DFT results

Within r²SCAN, tetragonal F6MnPdRb (space group I-4m2, No. 119) is found to have an average volume per atom of 15.3 Å^3/atom.
Within r2SCAN+U+rVV10, triclinic H3MnO4Tl (space group P1, No. 1) is found to have an average volume per atom of 10.8 Å^3/atom.
Experiment gives CoGa (Pm-3m) a volume of 11.98 Å³/atom (diffraction). B2 CoGa (space group Pm-3m, No. 221) was studied in GGA-PBE, where its average volume per atom equals 12.0 Å^3/atom.
In experiments on Hg(SCN)2 (C2/m), the volume is 20.12 Å³/atom (diffraction). monoclinic Hg(SCN)2 (mercury dithiocyanate) (space group C2/m, No. 12) was studied in r2SCAN+rVV10, where its average volume per atom equals 19.1 Å^3/atom.
cubic AgCNi3 (space group Pm-3m, No. 221) was studied in GGA-PBE, where its average volume per atom equals 11.3 Å^3/atom.
W2Ir3B5 (space group Immm) (no spin) was studied in r²SCAN, where its average volume per atom equals 10.4 Å^3/atom.
In the lab, CsPbCl3 (Pm-3m) shows a volume of 35.22 Å³/atom (diffraction). Within r2SCAN+rVV10, cubic CsPbCl3 (space group Pm-3m) is found to have an average volume per atom of 35.6 Å^3/atom.
Within r²SCAN, monoclinic AsNaO5Tc (space group C2/c, No. 15) is found to have an average volume per atom of 12.3 Å^3/atom.
In the lab, MoCl3 (C2/c) shows a volume of 22.32 Å³/atom (diffraction). trigonal MoCl3 (molybdenum(III) chloride) (space group P-31m, No. 162) was studied in r2SCAN+U, where its average volume per atom equals 26.6 Å^3/atom.
Measurements on unstrained CaF2 (Fm-3m) find a volume of 13.59 Å³/atom (diffraction). Within GGA-PBEsol, CaF2 (space group Fm-3m) (-1% biaxial strain in the (001) plane) is found to have an average volume per atom of 13.1 Å^3/atom.
MgZnO2 (space group R-3m) was studied in PET-OMAD-S (machine-learned potential), where its average volume per atom equals 9.5 Å^3/atom.
cubic CoOs3Ta4 (space group Im-3m, No. 229) was studied in r²SCAN, where its average volume per atom equals 15.7 Å^3/atom.